Formula & Symmetry & System & Functional & Result & measured \\
\hline
hexagonal AlW₂C & P6₃/mmc & -2.25% (101̄0) biaxial strain, out-of-plane dimension fixed & DFT-PBEsol & lowest optical phonon frequency at Γ (imaginary shown as negative) 63.65 1/cm & - \\
orthorhombic CuPt₂Ti & Pmmn & - & DFT-r2SCAN & resistivity × MFP, worst axis 26.0 ×10⁻¹⁶ Ω m² & - \\
hexagonal CuKTe & P6₃/mmc & - & r²SCAN+rVV10 & average volume per atom 27.9 Å³ per atom & volume = 28.57 Å³/atom (diffraction) \\
monoclinic Al₁₀Ga₃O₁₇ & Cm & - & DFT-r2SCAN & theoretical density 3.96 g/cm^3; ΔE vs. competing phases 98 meV/atom; cohesive energy E_c 5.98 eV/atom; D(E_F) 0.02 per eV per atom & - \\